Calculated properties

| Formula | Space group | System | Method | Remark | Computed VBM–CBM gap [eV] | measured |
|---|---|---|---|---|---|---|
| lithium azide | R-3m | under +3.38% shear between [0001] and [1-100] | evGW0@r2SCAN | - | 7.33 | - |
| CaZn2P2 | P-3m1 | - | HSE | - | 1.52 | - |
| KI | Fm-3m | on the r2SCAN+rVV10 structure | LC-ωPBE | - | 9.89 | band gap = 6.32 eV (from Wannier series limit, n=1 and 2 lines, optical exciton series) |
| Sc4PdNi3 | R-3m | ε_biax = -3% in the (0001) plane | HSE | - | 0.00 | - |
| Cs3Na2NpCl9 | P-3m1 | - | r2SCAN+U | - | 1.59 | - |
| Al5Ta24Se49 | Cm | - | r2SCAN+D4 | - | 0.00 | - |
| CaSnSiO5 | C2/c | - | HSE | - | 5.33 | - |
| MnFeOTe | P2_1/m | - | HSE | - | 0.00 | - |
| Td-tungsten ditelluride | - | - | RPBE | it relaxed far from the starting structure | 0.00 | WTe2 (1T' monolayer, Pmn21): band gap = 0.06 eV (monolayer, film, ARPES) |
| Na3Al2(PO4)2F3 | Cmc2_1 | - | r²SCAN | - | 5.61 | - |
| Mg2SSe | R-3m | -1% biaxial strain in the (0001) plane | GLLB-SC | - | 4.11 | - |
| PaSnGe | Cmcm | - | r²SCAN | - | 0.00 | - |
| BaYNaSe3 | Cmcm | in the BaYAgSe3 lattice | GW (G₀W₀@r2SCAN) | - | 2.78 | - |
| Cd3Se2Te | C2 | - | PBE0-1/3+SOC | - | 1.59 | - |
| InSnVCl6 | P312 | - | HSE | - | 1.66 | - |
| PbMgF4 | Cmc2_1 | - | HSE | - | 6.36 | - |